Calculated properties

crystal & symmetry & system & functional & remark & result & measured \\
\hline
Cu$_{2}$SiTe$_{3}$ (13$\bar{3}$) surface & Cc, no. 9 & - & r2SCAN & may be polar & surface energy 0.36 J/m2 & - \\
As$_{2}$P & C2/m, no. 12 & T/K = 300 & r2SCAN+rVV10 & - & lattice thermal conductivity within one 100 nm grain (a) 1.8 W/(m K); lattice thermal conductivity within one 100 nm grain (b) 16 W/(m K); lattice thermal conductivity within one 100 nm grain (c) 2.1 W/(m K) & - \\
Lu-Pt compound LuPt & Pnma, no. 62 & - & r2SCAN & - & computed band gap with spin-orbit coupling 0.00 eV & - \\
scandium tungsten cobalt boride (Sc$_{2}$WCo$_{5}$B$_{2}$) & P4/mbm, no. 127 & - & r2SCAN & - & net magnetic moment 0.31 μB/atom & - \\
Zn6PbS6Se & R3m & on the lattice of Zn6HgS6Se & PBEsol & - & lowest optical phonon at the zone centre (negative if imaginary) -33.73 cm⁻¹ & - \\
Ra$_{2}$InO$_{3}$Cl & P4/nmm, no. 129 & - & r2SCAN & - & energy above hull 0.0 meV/atom; cohesive energy 4.65 eV/atom; density 7.52 g/cm³; formation energy with spin-orbit coupling -2.480 eV/atom & - \\
Rh2MnGa & Fm-3m & - & r2SCAN & - & bulk modulus 199 GPa & - \\
barium strontium aluminum silicide (Ba$_{2}$SrAl$_{2}$Si$_{2}$) & Immm, no. 71 & - & r2SCAN & - & states at the Fermi level per eV per atom of its element (Ba 5d) 0.44; states at the Fermi level per eV per atom of its element (Sr 4d) 0.45; states at the Fermi level per eV per atom of its element (Al 3p) 0.21; states at the Fermi level per eV per atom of its element (Si 3p) 0.11 & - \\
rock salt manganese monoxide & - & - & r2SCAN+U & - & volume 10.9 Å³/atom & volume = 10.98 Å³/atom (diffraction) \\
Fm$\bar{3}$m K$_{2}$SiF$_{6}$(111)/4H SiC(11$\bar{2}$0) stack & - & - & r2SCAN+rVV10 with HSE06 band edges & - & valence offset (film less substrate) -6.00 eV; conduction offset (film less substrate) 1.06 eV & - \\
Ru3Ga & Fm-3m & - & PBEsol & - & lowest optical phonon at the zone centre (negative if imaginary) 183.2 cm⁻¹ & - \\
NaBBr₃ & P2₁/c & - & HSE06 & - & computed least direct gap 5.79 eV; computed band gap with spin-orbit coupling 5.56 eV & - \\
BaAg2GeF8 & P2/m & - & r2SCAN & - & electron density of states mass 0.55 m_e; effective density of conduction states at 300 K 1e+19 per cm³; distance to the next conduction band 2.51 eV; hole mass 8.4 m_e; hole density of states mass 10 m_e; effective density of valence states at 300 K 8.4e+20 per cm³ & - \\
full-Heusler Fe$_{2}$TiGe & - & - & r2SCAN & - & density 8.18 g/cm³; cohesive energy 4.76 eV/atom & - \\
La-Ru-Al compound La$_{2}$Ru$_{3}$Al & P6$_{3}$/mmc, no. 194 & - & r2SCAN + SOC & - & spin magnetisation 0.20 T & - \\
Ta$_{3}$Nb$_{8}$SbO$_{28}$F$_{4}$ & Cmmm, no. 65 & - & HSE06 & - & computed band gap 3.37 eV & - \\
FeCoIr2Be2Si2 & P-4m2 & - & r2SCAN & - & states at the Fermi level per eV per atom of its element (Fe 3d) 0.29; states at the Fermi level per eV per atom of its element (Co 3d) 0.41; states at the Fermi level per eV per atom of its element (Ir 5d) 0.14; states at the Fermi level per eV per atom of its element (Si 3p) 0.059 & - \\
ordered Ni$_{3}$Sn$_{0.5}$Ge$_{0.5}$ & P$\bar{6}$m2, no. 187 & - & r2SCAN & - & interband ε2 (3 eV) 7.8; interband ε2 (5 eV) 11 & - \\
La4Sb3N2 & C2/m & - & r2SCAN+rVV10 & - & reflectance (450 nm) 32 %; reflectance (550 nm) 31 %; reflectance (633 nm) 29 %; reflectance (650 nm) 29 % & - \\
MgCd3Te4 & Pmm2 & - & TASK & - & computed smallest direct gap 2.409 eV & - \\
Ti$_{4}$SiC$_{2}$Sb & P$\bar{6}$m2, no. 187 & - & r2SCAN & - & states at the Fermi level 0.47 per eV per atom & - \\
Cs$_{3}$SbBr$_{6}$ & P4$_{2}$/m, no. 84 & - & r2SCAN+rVV10 & - & distance to the next valence band 0.00 eV & - \\
CH$_{4}$N$_{2}$Te & P4/nmm, no. 129 & - & r2SCAN+D3(BJ) & - & bulk modulus 20 GPa & - \\
aluminum titanium niobium oxide (AlTiNbO$_{6}$) & Cc, no. 9 & Cd substitutional on Al, 1/4 substitution & BEEF-vdW & - & computed gap between filled and empty levels 0.898 eV & - \\